{"compound": "ZB indium(III) phosphide", "system": "-2.4% uniaxial strain parallel to [111]", "method": "HSE03", "calculated minimum direct band gap [eV]": 1.205, "measured": "unstrained InP (cubic (-43m), F-43m): band gap 1.35 eV"}
{"compound": "cristobalite-type BAsO4", "space_group": "I-4", "method": "HSE06@PBE", "calculated minimum direct band gap [eV]": 6.888}
{"compound": "monoclinic ordered Cd0.5Zn0.5S", "space_group": "Pm", "method": "HSE06@PBE", "calculated minimum direct band gap [eV]": 2.401}
{"compound": "zinc-blende gallium(III) arsenide", "system": "(111) in-plane biaxial strain of -4.5%", "method": "DFT-PBE", "calculated minimum direct band gap [eV]": 0.285, "measured": "unstrained GaAs (sphalerite, F-43m): band gap 1.42 eV (298 K)"}
{"compound": "PbTi2SiO8", "space_group": "P3m1", "system": "at 3 GPa", "method": "DFT-r2SCAN", "calculated minimum direct band gap [eV]": 2.491}
{"compound": "monoclinic ordered Ge0.5Si0.5O2", "space_group": "Pc", "method": "PBE0@PBE", "calculated minimum direct band gap [eV]": 7.360}
{"compound": "zinc-blende GaP", "space_group": "F-43m", "method": "GW (G0W0 from PBE)", "calculated minimum direct band gap [eV]": 2.772, "measured": "smallest direct gap 2.78 eV (298 K, at zone centre)"}
{"compound": "trigonal ordered Si0.5Ge0.5", "space_group": "P-3m1", "system": "(0001) in-plane biaxial strain of +2%", "method": "DFT-r2SCAN", "remark": "doubtful: the gap is so narrow that the bands may be crossed or inverted", "calculated minimum direct band gap [eV]": 0.126}
{"compound": "marcasite-type ruthenium diarsenide", "space_group": "Pnnm", "system": "(100) in-plane biaxial strain of -2.25%", "method": "HSE06@PBE", "calculated minimum direct band gap [eV]": 1.301}
{"compound": "β-germanium(IV) nitride", "space_group": "P63/m", "method": "B3LYP", "calculated minimum direct band gap [eV]": 4.046}
{"compound": "zinc-blende ZnSe", "space_group": "F-43m", "method": "revPBE", "calculated minimum direct band gap [eV]": 1.496, "measured": "band gap 2.8 eV (bulk)"}
{"compound": "beta-potassium bismuth sulfide", "method": "HSE06@PBE", "calculated minimum direct band gap [eV]": 2.459, "measured": "KBiS2 (alloy, Fm-3m): band gap 1.23 eV (diffuse reflectance)"}